| Element | Ionization energy (eV) |
|---|---|
| Cs | 3.89 |
| F | 17.42 |
| Y | 6.22 |
| Tl | 6.11 |
| In | 5.79 |
| Bk | 6.20 |
| Sm | 5.64 |
| Ga | 6.00 |
| Ta | 7.55 |
| Hg | 10.44 |